With PBEsol on HSE06 bands + spin-orbit coupling, we obtain for MgZnO2 [P-6m2] (-1% uniaxial strain along [1-100]) an electron mobility at 300 K (mean over directions) of 214.7 cm²/(V s), an electron mobility at 300 K (along the stress) of 225.3 cm²/(V s) and an electron mobility at 300 K (across the stress, on average) of 209.4 cm²/(V s).
With PBEsol on HSE06 bands + spin-orbit coupling, we obtain for diamond-cubic Ge [Fd-3m] (+0.75% biaxial strain in the (001) plane) an electron mobility at 300 K (mean over directions) of 6763 cm²/(V s), an electron mobility at 300 K (in the strained plane, on average) of 6616 cm²/(V s), an electron mobility at 300 K (normal to the strained plane) of 7057 cm²/(V s), a hole mobility at 300 K (mean over directions) of 5841 cm²/(V s) and a hole mobility at 300 K (in the strained plane, on average) of 3987 cm²/(V s). When unstrained Ge (Fd-3m) is measured, the electron mobility is 3900 cm²/(V s) (295 K). When unstrained Ge (diamond, Fd-3m) is measured, the hole mobility is 1820 cm²/(V s) (298 K).
With PBEsol on HSE06 bands + spin-orbit coupling, we obtain for w-BN [P63mc] an electron mobility at 300 K (mean over directions) of 2228 cm²/(V s), an electron mobility at 300 K (in the basal plane) of 2051 cm²/(V s), an electron mobility at 300 K (along c) of 2580 cm²/(V s), a hole mobility at 300 K (mean over directions) of 460.5 cm²/(V s), a hole mobility at 300 K (in the basal plane) of 524.2 cm²/(V s) and a hole mobility at 300 K (along c) of 333.2 cm²/(V s). In the lab, BN (cubic, F-43m) shows a hole mobility of 500 cm²/(V s) (5e+18 carriers per cm³, Hall mobility, p-type) and a hole mobility of 500 cm²/(V s) (300 K, p-type, acceptor concentration 5e18 cm-3). In the lab, BN (zincblende, F-43m) shows an electron mobility of 200 cm²/(V s) (n-type, highest achieved, donor density 6e16 cm-3).
With PBEsol on HSE06 bands + spin-orbit coupling, we obtain for CuAu-ordered GaAlAs2 [P-4m2] (-0.8% uniaxial strain along [001]) an electron mobility at 300 K (mean over directions) of 1272 cm²/(V s), an electron mobility at 300 K (along the stress) of 1308 cm²/(V s), an electron mobility at 300 K (across the stress, on average) of 1254 cm²/(V s), a hole mobility at 300 K (mean over directions) of 228.9 cm²/(V s), a hole mobility at 300 K (along the stress) of 255.8 cm²/(V s) and a hole mobility at 300 K (across the stress, on average) of 215.4 cm²/(V s).
With PBEsol on HSE06 bands + spin-orbit coupling, we obtain for Janus SnSSe [P3m1] ((0001) in-plane biaxial strain of +1%) an electron mobility at 300 K (mean over directions) of 97.19 cm²/(V s), an electron mobility at 300 K (in the strained plane, on average) of 93.53 cm²/(V s), an electron mobility at 300 K (normal to the strained plane) of 104.5 cm²/(V s), a hole mobility at 300 K (mean over directions) of 33.16 cm²/(V s), a hole mobility at 300 K (in the strained plane, on average) of 15.24 cm²/(V s) and a hole mobility at 300 K (normal to the strained plane) of 68.99 cm²/(V s).
With PBEsol on HSE06 bands + spin-orbit coupling, we obtain for rutile SnO2 [P42/mnm] (-2% biaxial strain in the (001) plane) an electron mobility at 300 K (mean over directions) of 309.9 cm²/(V s), an electron mobility at 300 K (in the strained plane, on average) of 264.2 cm²/(V s) and an electron mobility at 300 K (normal to the strained plane) of 401.4 cm²/(V s). Experimentally, unstrained SnO2 (P42/mnm) has an electron mobility of 240 cm²/(V s) (approximate).
With PBEsol on HSE06 bands + spin-orbit coupling, we obtain for SrGaSiH [P3m1] an electron mobility at 300 K (mean over directions) of 252.2 cm²/(V s), an electron mobility at 300 K (in the basal plane) of 326.3 cm²/(V s), an electron mobility at 300 K (along c) of 103.9 cm²/(V s), an electron mobility at 300 K (in the strained plane, on average) of 326.3 cm²/(V s), an electron mobility at 300 K (normal to the strained plane) of 103.9 cm²/(V s) and a hole mobility at 300 K (mean over directions) of 251.5 cm²/(V s).
With PBEsol on HSE06 bands + spin-orbit coupling, we obtain for ordered Ga0.5Al0.5N [R-3m] an electron mobility at 300 K (mean over directions) of 546.8 cm²/(V s), an electron mobility at 300 K (in the basal plane) of 520.0 cm²/(V s), an electron mobility at 300 K (along c) of 600.2 cm²/(V s), a hole mobility at 300 K (mean over directions) of 42.07 cm²/(V s), a hole mobility at 300 K (in the basal plane) of 39.66 cm²/(V s) and a hole mobility at 300 K (along c) of 46.91 cm²/(V s). Measurements on Ga0.5Al0.5N (alloy, P63mc) find an electron mobility of 74 cm²/(V s) (film, 4.4e+18 carriers per cm³, n-type, Si-In co-doped) and an electron mobility of 33.6 cm²/(V s) (film, doped, 1.4e+18 carriers per cm³, 295 K, Hall mobility, van der Pauw Hall effect). Measurements on Ga0.5Al0.5N (alloy, wurtzite, P63mc) find a hole mobility of 2.7 cm²/(V s) (film, 2.2e+17 carriers per cm³, p-type, Mg-doped, on AlN/sapphire template).
With PBEsol on HSE06 bands + spin-orbit coupling, we obtain for RbBiS2 [R-3m] an electron mobility at 300 K (mean over directions) of 67.49 cm²/(V s), an electron mobility at 300 K (in the basal plane) of 90.47 cm²/(V s) and an electron mobility at 300 K (along c) of 21.54 cm²/(V s).
Calculations on InP ((111) in-plane biaxial strain of -0.75%) with PBEsol on HSE06 bands + spin-orbit coupling yield an electron mobility at 300 K (mean over directions) of 3630 cm²/(V s), an electron mobility at 300 K (in the strained plane, on average) of 3573 cm²/(V s), an electron mobility at 300 K (normal to the strained plane) of 3744 cm²/(V s), a hole mobility at 300 K (mean over directions) of 207.5 cm²/(V s), a hole mobility at 300 K (in the strained plane, on average) of 259.9 cm²/(V s) and a hole mobility at 300 K (normal to the strained plane) of 102.7 cm²/(V s). As measured, unstrained InP (F-43m) has an electron mobility of 5400 cm²/(V s) (300 K, handbook's upper value for pure samples) and a hole mobility of 150 cm²/(V s) (low-field).
Calculations on Zn2SSe [P3m1] (-1.5% biaxial strain in the (0001) plane) with PBEsol on HSE06 bands + spin-orbit coupling yield an electron mobility at 300 K (mean over directions) of 529.9 cm²/(V s), an electron mobility at 300 K (in the strained plane, on average) of 515.9 cm²/(V s), an electron mobility at 300 K (normal to the strained plane) of 558.0 cm²/(V s), a hole mobility at 300 K (mean over directions) of 87.98 cm²/(V s), a hole mobility at 300 K (in the strained plane, on average) of 117.3 cm²/(V s) and a hole mobility at 300 K (normal to the strained plane) of 29.32 cm²/(V s).
Calculations on CdTe (at a pressure of 3 GPa) with PBEsol on HSE06 bands + spin-orbit coupling (remark: doubtful) yield an electron mobility at 300 K (mean over directions) of 1368 cm²/(V s) and a hole mobility at 300 K (mean over directions) of 133.8 cm²/(V s). Measurements on CdTe (F-43m) at ambient pressure find a hole mobility of 100 cm²/(V s) (maximum value). Measurements on CdTe (zincblende, F-43m) at ambient pressure find an electron mobility of 1000 cm²/(V s) (300 K).